DFT results

When MgMo2O2(PO4)2 (P-1) is calculated with r²SCAN+U, the largest on-site spin moment (sphere-integrated) is 1.70 μB. When strontium manganese nitride (Sr₅MnN₅) (#12) is calculated with DFT (r2SCAN), the largest on-site spin moment (sphere-integrated) is 0.80 μB. We ran DFT (r2SCAN) on CrGe (Amm2) and found that its largest on-site spin moment (sphere-integrated) is 2.46 μB. When Ca₂CrAsO₆ (#11) is calculated with r²SCAN+U, the largest on-site spin moment (sphere-integrated) is 2.33 μB, the average spin splitting in the highest 1 eV of occupied states is 0.010 eV, the mean spin-splitting energy over the first 1 eV of the unoccupied bands is 0.017 eV and the energy of the lowest competing magnetic order relative to the lowest altermagnetic order is 2.1 meV per magnetic atom. We ran DFT (r2SCAN) on cesium copper oxide (Cs₃Cu₂O₄) (#63) and found that its largest on-site spin moment (sphere-integrated) is 0.57 μB. We ran DFT (r2SCAN) on barium silver tungsten oxide (BaAgW₂O₈) (#2) and found that its largest on-site spin moment (sphere-integrated) is 0.38 μB. When the Ti-Rh-Bi compound Ti₄RhBi₂ (#140) is calculated with DFT (r2SCAN), the largest on-site spin moment (sphere-integrated) is 0.55 μB and the energy of the lowest competing magnetic order relative to the lowest altermagnetic order is -2.1 meV per magnetic atom. When titanium cobalt germanide (TiCo₆Ge₆) (#191) is calculated with DFT (r2SCAN), the largest on-site spin moment (sphere-integrated) is 0.57 μB. We ran DFT (r2SCAN) on copper iron rhodium selenide (CuFeRh₄Se₈) (#216) and found that its largest on-site spin moment (sphere-integrated) is 3.36 μB. When MnRhAs (P-62m) is calculated with DFT (r2SCAN), the largest on-site spin moment (sphere-integrated) is 3.94 μB. As measured, it has an ordered moment of 3.55 μB (for Mn, roughly, at 6 K, by neutron diffraction). We ran DFT (r2SCAN) on the Zr-Co-Ga compound ZrCo₄Ga₃ (#166) and found that its largest on-site spin moment (sphere-integrated) is 1.06 μB. We ran r²SCAN+U on barium titanium niobium oxide (Ba₃Ti₂NbO₉) (#164) and found that its largest on-site spin moment (sphere-integrated) is 0.22 μB. We ran r²SCAN+U on Fe(H₂PO₄)₃ (#167) and found that its largest on-site spin moment (sphere-integrated) is 4.10 μB, its average spin splitting in the highest 1 eV of occupied states is 0.003 eV, its mean spin-splitting energy over the first 1 eV of the unoccupied bands is 0.00 eV and its energy of the lowest competing magnetic order relative to the lowest altermagnetic order is 8.2 meV per magnetic atom. We ran DFT (r2SCAN) on the Ti-Co-Ga compound TiCo₃Ga₂ (#164) and found that its largest on-site spin moment (sphere-integrated) is 1.11 μB. We ran DFT (r2SCAN) on the Fe-Pt-Ga compound Fe₄Pt₅Ga (#123) and found that its largest on-site spin moment (sphere-integrated) is 3.30 μB. When thallium bismuth plutonium sulfide (Tl₃BiPu₂S₆) (#12) is calculated with r²SCAN+rVV10, the largest on-site spin moment (sphere-integrated) is 4.72 μB. When potassium iron chloride (K₃Fe₂Cl₈) (#2) is calculated with r²SCAN+U+rVV10, the largest on-site spin moment (sphere-integrated) is 3.72 μB. We ran DFT (r2SCAN) on LaRuO₄F (#12) and found that its largest on-site spin moment (sphere-integrated) is 0.76 μB. When magnesium cobalt manganese oxide (Mg₁₄CoMnO₁₆) (#47) is calculated with r²SCAN+U, the largest on-site spin moment (sphere-integrated) is 4.13 μB. When Ag₃RuBr₂F₆ (#12) is calculated with DFT (r2SCAN), the largest on-site spin moment (sphere-integrated) is 1.53 μB. We ran r²SCAN+U on barium iron tungsten oxide (Ba₃Fe₂WO₉) (#164) and found that its largest on-site spin moment (sphere-integrated) is 3.87 μB. When AgFe(CO₃)₂ (#148) is calculated with r²SCAN+U, the largest on-site spin moment (sphere-integrated) is 4.03 μB. We ran r²SCAN+U on Sr₂La₃CoFe₄O₁₅ (#160) and found that its largest on-site spin moment (sphere-integrated) is 3.85 μB. We ran DFT (r2SCAN) on vanadium chromium silicide (V₃Cr₃Si₂) (#25) and found that its largest on-site spin moment (sphere-integrated) is 0.97 μB and its energy of the lowest competing magnetic order relative to the lowest altermagnetic order is -6.4 meV per magnetic atom.